formula & space group & system & functional & remark & result & measured \\
\hline
BaAuCrTe3 & P21/m, monoclinic & - & r2SCAN+rVV10 & - & ⟨q_Bader⟩(Ba) 1.37 e; ⟨q_Bader⟩(Au) -0.31 e; ⟨q_Bader⟩(Cr) 1.05 e; ⟨q_Bader⟩(Te) -0.71 e & - \\
amorphous Ga2O3 & - & Sb on Ga's site & hybrid DFT (HSE06) & this method missed its lab check; a learned potential made the glass & site-to-site standard deviation of the vertical transition level (+1 → +2) relative to the valence band maximum 0.21 eV; site-to-site standard deviation of the vertical transition level (+1 → 0) relative to the valence band maximum 0.14 eV; site-to-site standard deviation of the vertical transition level (0 → +1) relative to the valence band maximum 0.50 eV & - \\
Re2Be & I4/mcm & (103) surface & DFT (r2SCAN) & - & specific surface energy 4.03 J m-2 & - \\
Ta3Nb3As3Sb2P & C2 & -0.75% biaxial strain in the (001) plane & DFT (r2SCAN) & - & softest optical mode frequency at q = 0 (negative if unstable) 84.47 1/cm & - \\
CdZnSb3As & P41, tetragonal & - & r2SCANh & - & magnetic moment 0.00 μ_B/atom & - \\
PbO/PtTeS bilayer & - & - & r2SCAN+rVV10 with HSE06 band edges & unreliable, as it has next to no gap; this method failed a lab check: barrier for holes & E_v(PtTeS) - E_v(PbO) -0.244 eV & - \\
Mn4P6ON12 & I-43m, cubic & - & DFT (r2SCAN) & - & ⟨q_Bader⟩(Mn) 1.43 e; ⟨q_Bader⟩(P) 3.65 e; ⟨q_Bader⟩(O) -1.43 e; ⟨q_Bader⟩(N) -2.18 e & - \\
antifluorite lithium oxide & - & +3% uniaxial strain along [001] & DFT (r2SCAN) & - & softest optical mode frequency at q = 0 (negative if unstable) 437.0 1/cm; relative permittivity ε_r (electronic contribution, averaged over directions) 2.742; mean long-wavelength refractive index 1.656; refractive index difference n_e − n_o -0.002 & unstrained Li2O (Fm-3m): electronic permittivity = 2.68 (infrared reflectivity), refractive index = 1.644 (at 589.3 nm, 293 K) \\